CoFeO<sub>5</sub>V (C2/m, #12) by r2SCAN+U => largest atomic moment 3.80 μB, magnetisation 0.00 T, lead of parallel spins over the best other order -56 meV per magnetic atom
FeS (P42/mnm) by r²SCAN => largest atomic moment 3.08 μB, magnetisation 0.00 T, size of the spin polarisation at Fermi level 0.0 %, lead of parallel spins over the best other order -196 meV per magnetic atom; vs observed: FeS (P-62c): ordered moment 3.21 μB (for Fe)
Fe<sub>3</sub>SbTeTi<sub>2</sub> (Fd-3m, #227) by PBEsol (remark: the magnetic order is undecided) => largest atomic moment 0.70 μB, magnetisation 0.17 T, size of the spin polarisation at Fermi level 69 %, lead of parallel spins over the best other order 4 meV per magnetic atom
Ag<sub>2</sub>BiPbRb<sub>4</sub> (Amm2, #38) by r2SCAN+rVV10 => largest atomic moment 0.15 μB, magnetisation 0.04 T, size of the spin polarisation at Fermi level 96 %
Mn3Ni8Al5 (Pm-3m) by r²SCAN => largest atomic moment 3.64 μB, magnetisation 0.87 T, size of the spin polarisation at Fermi level 46 %, lead of parallel spins over the best other order 61.3 meV per magnetic atom
CrF<sub>6</sub>Si (P-1, #2) by r2SCAN+rVV10 => largest atomic moment 3.17 μB, magnetisation 0.52 T, lead of parallel spins over the best other order 0.0 meV per magnetic atom
Cl<sub>5</sub>In<sub>2</sub>KMn (P4/mmm, #123) by r2SCAN+rVV10 => largest atomic moment 4.30 μB, magnetisation 0.00 T, lead of parallel spins over the best other order -73 meV per magnetic atom
LaEu2Be2Si4 (Amm2) by r²SCAN => largest atomic moment 6.80 μB, magnetisation 0.96 T, size of the spin polarisation at Fermi level 68 %, lead of parallel spins over the best other order 6 meV per magnetic atom
Mn<sub>2</sub>SbTeTl (I4<sub>1</sub>md, #109) by r²SCAN => largest atomic moment 4.18 μB, magnetisation 0.00 T, lead of parallel spins over the best other order -329 meV per magnetic atom
Na4MnOF4 (R3m) by r2SCAN+U => largest atomic moment 3.99 μB, magnetisation 0.00 T, lead of parallel spins over the best other order -150 meV per magnetic atom
Mg6Ni23 (Fm-3m) by r²SCAN => largest atomic moment 0.80 μB, magnetisation 0.34 T, size of the spin polarisation at Fermi level 63 %, lead of parallel spins over the best other order 10 meV per magnetic atom
NaLaV2O6 (P4mm) by r2SCAN+U => largest atomic moment 0.96 μB, magnetisation 0.00 T, size of the spin polarisation at Fermi level 0.0 %, lead of parallel spins over the best other order -6 meV per magnetic atom
F<sub>7</sub>LiV<sub>2</sub> (C222<sub>1</sub>, #20) by r2SCAN+rVV10 => largest atomic moment 1.57 μB, magnetisation 0.43 T
La<sub>2</sub>Mn<sub>2</sub>O<sub>3</sub>S<sub>2</sub> (I4/mmm, #139) by r²SCAN => largest atomic moment 3.90 μB, magnetisation 0.00 T, lead of parallel spins over the best other order -178 meV per magnetic atom
Co3V3O8 (R-3m) by r²SCAN (remark: the magnetic order is undecided) => largest atomic moment 2.58 μB, magnetisation 0.32 T, size of the spin polarisation at Fermi level 100 %, lead of parallel spins over the best other order -80 meV per magnetic atom
CrF<sub>6</sub>Nb (I4/mmm, #139) by PBE+U => largest atomic moment 3.11 μB, magnetisation 0.00 T, lead of parallel spins over the best other order -28 meV per magnetic atom